formula & space group & system & functional & remark & result & measured \\
\hline
Sr$_{2}$ZnSn$_{2}$OS$_{6}$ & P$\bar{4}$2$_{1}$m, no. 113 & - & LDA & - & formation energy from the elements -1.29 eV per atom & - \\
Y8P3Se4S & R-3m & - & r2SCAN & - & V$_{zz}$ at the P nucleus -0.38 ×10²¹ V/m²; η$_{Q}$(P) 0.28; V$_{zz}$ at the S nucleus 0.45 ×10²¹ V/m²; η$_{Q}$(S) 0.00; S quadrupolar coupling magnitude 0.758 MHz; max. NQR freq. (S) 0.379 MHz & - \\
In$_{2}$WO$_{6}$ & P4$_{2}$/mnm, no. 136 & absolute temperature 300 K & r2SCAN & - & κ$_{lat}$ 12 W/m·K; κ$_{L}$ (isotopically pure) 12 W/m·K; phonon thermal conductivity κ$_{ph}$ in grains of size 100 nm 7.3 W/m·K; lattice thermal diffusivity (D$_{lat}$) 4.5 mm²/s; ρc_v 2.59 MJ/(m³ K); heat-capacity-weighted anharmonic linewidth-to-frequency ratio in percent 2.3 & - \\
Co2TeO3 & C2/c & - & r2SCAN+U & - & average Bader volume of Co 11.5 Å³; average Bader volume of Te 23.7 Å³; average Bader volume of O 12.5 Å³ & - \\
AgIn(Te$_{0.625}$Se$_{0.375}$)$_{2}$ & I$\bar{4}$2d, no. 122 & random-alloy phase & r2SCAN+rVV10 & - & E$_{mix}$ 8.5 meV atom⁻¹; ΔH$_{mix}$/[x(1 − x)] 0.072 eV per shared site; crystal density 5.89 g/cc; V/V$_{Vegard}$ − 1 -0.2 % & - \\
HgPb$_{2}$I$_{4}$ & C2/m, no. 12 & - & vdW-DF3-opt2 & - & formation energy from the elements -0.75 eV per atom & - \\
NaPdCl4 & P21/c & - & r2SCAN+rVV10 shifted to the HSE06 gap & - & refractive index at 589 nm in a direction 5° from the a axis 2.36; index of refraction at 589 nm almost perpendicular to the ab-plane 2.75; refractive index for 589 nm light polarised at an angle of 5° to the b-axis 4.58 & - \\
MgAu$_{12}$Al$_{6}$ & R$\bar{3}$, no. 148 & - & r2SCAN & - & ρλ along the worst axis 19.4 ×10⁻¹⁶ Ω m² & - \\
Ca$_{3}$Ni$_{2}$O$_{7}$ & Cmc2$_{1}$, no. 36 & - & r2SCAN+U & - & Ca RMS displacement per axis at 298 K 0.084 angstrom; Ni RMS displacement per axis at 298 K 0.060 angstrom; O RMS displacement per axis at 298 K 0.089 angstrom & - \\
La$_{2}$Au$_{2}$Ga & P4/mbm, no. 127 & - & r2SCAN & - & CIELAB lightness 80; CIELAB a* (+ red, − green) 0.00; b* value 13; CIELAB chroma 13 & - \\
CrPd$_{4}$ & I4/m, no. 87 & - & PBEsol & not the ground state & lowest zone-center optical phonon frequency (negative if imaginary) 126.3 1/cm & - \\
MgVPd$_{4}$ & P4/mmm, no. 123 & - & r2SCAN & - & formation energy from the elements -0.38 eV per atom & - \\
Ba$_{3}$CaU$_{2}$S$_{9}$ & P$\bar{3}$m1, no. 164 & - & r2SCAN+rVV10 & - & E$_{hull}$ 40 meV atom⁻¹; cohesive energy (E$_{coh}$) 5.29 eV per atom; crystal density 4.81 g/cc; formation enthalpy with spin-orbit coupling -2.065 eV per atom & - \\
MgGa$_{2}$GeN$_{4}$ & I$\bar{4}$2m, no. 121 & - & BEEF-vdW & - & lowest zone-center optical phonon frequency (negative if imaginary) 190.9 1/cm & - \\
Nb$_{14}$MoPd & P4/mmm, no. 123 & - & r2SCAN & - & ε″ (interband, 0.5 eV) 74; ε″ (interband, 0.75 eV) 57; ε″ (interband, 1 eV) 47; ε″ (interband, 1.25 eV) 43; ε″ (interband, 1.5 eV) 36; ε″ (interband, 2 eV) 27 & - \\
BaNi2V2O8 & R-3 & at 600 K & r2SCAN+U & - & cubic-to-harmonic force ratio in percent at classical thermal displacements 22; four-phonon percentage of the total scattering rate of heat-carrying phonons 15; percentage of lattice thermal conductivity from wave-like tunnelling 24 & - \\
La$_{8}$Sb$_{3}$P$_{3}$ & C2, no. 5 & - & r2SCAN+rVV10 & - & average Bader volume of La 24.6 Å³; average Bader volume of Sb 39.5 Å³; average Bader volume of P 31.3 Å³ & - \\
CaAg2HfF8 & Pmmm & - & r2SCAN & - & electron band mass 0.60 m₀ & - \\
SnSi5Ge8 & Cm & - & r2SCAN & - & electron band mass 0.26 m₀ & - \\
K$_{2}$Li(SCN)$_{3}$ & Pna2$_{1}$, no. 33 & - & r2SCAN & - & E$_{hull}$ 59 meV atom⁻¹; cohesive energy (E$_{coh}$) 4.63 eV per atom; crystal density 1.76 g/cc & - \\
NiSiGe & P4/nmm, no. 129 & 1/1 SL & HSE06 & - & atomic volume 14.1 Å3/atom & - \\
Ca2PtSnO6 & P21/c & interstitial H & HSE06 & - & (0/1+) donor level above the valence band 2.27 eV; (0/1+) donor level below the conduction band 0.48 eV; (1-/0) acceptor level above the valence band 2.30 eV; (1-/0) acceptor level below the conduction band 0.46 eV & - \\
Bi$_{6}$O$_{8}$S & R$\bar{3}$, no. 148 & - & r2SCAN with spin–orbit coupling & - & valence-band spin splitting 0.00 meV; valence-band spin-splitting strength α$_{v}$ 0.00 eV Å; conduction-electron spin splitting 0.00 meV; coefficient α of the linear-in-k spin splitting in the conduction band 0.00 eV Å & - \\
spinel ZnCr$_{2}$Se$_{4}$ & - & - & r2SCAN and HSE06 & - & high-frequency dielectric constant 8.84; ionic contribution to the dielectric constant 2.37; index of refraction 2.97; optical anisotropy Δn 0.000; reflectance R (hν < E$_{g}$) 0.247; electronic dipole polarizability 25.2 Å³ per formula unit & electronic permittivity 7.8 (antiferromagnetic distorted spinel, single crystal, Lorentz fit of infrared reflectivity up to 5000 cm-1) \\
Yb$_{5}$Co$_{4}$Ge$_{10}$ & P4/mbm, no. 127 & - & r2SCAN & - & avg. Bader charge (Yb) 1.43 e; avg. Bader charge (Co) -0.47 e; avg. Bader charge (Ge) -0.53 e & - \\
CoCu5 & Cmmm & at 5 GPa & AM05 & - & DOS within ~0.2 eV of E$_{F}$ 0.843 states/eV per atom; spin polarisation near the Fermi level -63.03 %; maximum atom-resolved spin moment 1.150 Bohr magnetons & - \\
UOIBr & Pc, no. 7 & - & r2SCAN+rVV10 & - & magnitude of m$_{s}$(U) with SOC 1.47 Bohr magnetons; total m$_{s}$ (with SOC) 1.88 μB per formula unit & - \\
Na$_{2}$VO$_{2}$(PO$_{4}$) & P2$_{1}$/c, no. 14 & - & r2SCAN & - & electron band mass 35.00 m₀ & - \\
Ti2SnC MAX phase & P63/mmc & - & r2SCAN & - & λ 0.27; relative contribution of the three lowest phonon branches to λ 14 %; T$_{c}$ 0.00 K; T$_{c}$^aniso 0.00 K; γ (with electron-phonon mass enhancement) 5.0 mJ/(K² mol of formula units); total density of states at E$_{F}$ (spin up + spin down) 0.41 per eV per atom & - \\
Nb$_{2}$Fe$_{3}$Ge & P6$_{3}$/mmc, no. 194 & - & r2SCAN & - & largest on-site spin moment (sphere-integrated) 2.45 Bohr magnetons; relative energy of the lowest-lying non-altermagnetic spin structure (lowest altermagnet taken as zero) -248 meV per magnetic atom & - \\
PrMn$_{2}$Si$_{2}$ & I4/mmm, no. 139 & (001)-oriented surface & r2SCAN & - & surface energy per unit area 1.56 J/m² & - \\
AgPa$_{3}$N$_{4}$S$_{2}$ & R3m, no. 160 & - & r2SCAN & - & formation energy from the elements -1.79 eV per atom & - \\